Simulation summary

formula, space group, experimental value, theory, result
orthorhombic Ag2GaCrF8, Cmmm, -, HSE, maximum absolute local magnetic moment on Cr (atomic-sphere integration) 2.40 μ_B
BaCaN4, C2, -, HSE, maximum absolute local magnetic moment on N (atomic-sphere integration) 0.29 μ_B
BiCrO3, R3m, "BiCrO3 (C2/c): ordered moment = 2.55 μB (for Cr, by neutron diffraction)", HSE, maximum absolute local magnetic moment on Cr (atomic-sphere integration) 2.40 μ_B
monoclinic Al(SeO3)2·2H2O, P2_1/c, -, HSE, maximum absolute local magnetic moment on O (atomic-sphere integration) 0.19 μ_B
Ba2Cu2IrO6, R-3m, -, HSE, maximum absolute local magnetic moment on Ir (atomic-sphere integration) 0.60 μ_B; maximum absolute local magnetic moment on Cu (atomic-sphere integration) 0.52 μ_B; maximum absolute local magnetic moment on O (atomic-sphere integration) 0.17 μ_B
monoclinic Sr2CrMoO6, P2_1/c, -, HSE, maximum absolute local magnetic moment on Cr (atomic-sphere integration) 2.35 μ_B; maximum absolute local magnetic moment on Mo (atomic-sphere integration) 0.48 μ_B
Cs3MoF7, P4/mbm, -, HSE, maximum absolute local magnetic moment on Mo (atomic-sphere integration) 1.09 μ_B
MgMn2O4, Cc, -, HSE, maximum absolute local magnetic moment on Mn (atomic-sphere integration) 3.98 μ_B; maximum absolute local magnetic moment on O (atomic-sphere integration) 0.13 μ_B
orthorhombic Mn2OF3, Pnma, -, HSE, maximum absolute local magnetic moment on Mn (atomic-sphere integration) 4.19 μ_B
triclinic MnIn2VCl6, P-1, -, HSE, maximum absolute local magnetic moment on Mn (atomic-sphere integration) 4.49 μ_B; maximum absolute local magnetic moment on V (atomic-sphere integration) 2.54 μ_B
orthorhombic MgTiO(BO3), Pmc2_1, -, HSE, maximum absolute local magnetic moment on Ti (atomic-sphere integration) 0.69 μ_B
monoclinic MnGa2Br4Cl4, C2/m, -, HSE, maximum absolute local magnetic moment on Mn (atomic-sphere integration) 4.50 μ_B
Sc3I7Br, P3m1, -, HSE, maximum absolute local magnetic moment on Sc (atomic-sphere integration) 0.22 μ_B
triclinic KTl2TiCl6, P-1, -, HSE, maximum absolute local magnetic moment on Ti (atomic-sphere integration) 0.82 μ_B
monoclinic K2Tl2MnCl6, C2/m, -, HSE, maximum absolute local magnetic moment on Mn (atomic-sphere integration) 4.52 μ_B
trigonal CsNaOs2O8, P-3m1, -, HSE, maximum absolute local magnetic moment on Os (atomic-sphere integration) 0.32 μ_B; maximum absolute local magnetic moment on O (atomic-sphere integration) 0.11 μ_B
triclinic Ba4CuIr2O9, P1, -, HSE, maximum absolute local magnetic moment on Cu (atomic-sphere integration) 0.69 μ_B
Ba2NbMoO6, Fm-3m, -, HSE, maximum absolute local magnetic moment on Mo (atomic-sphere integration) 1.59 μ_B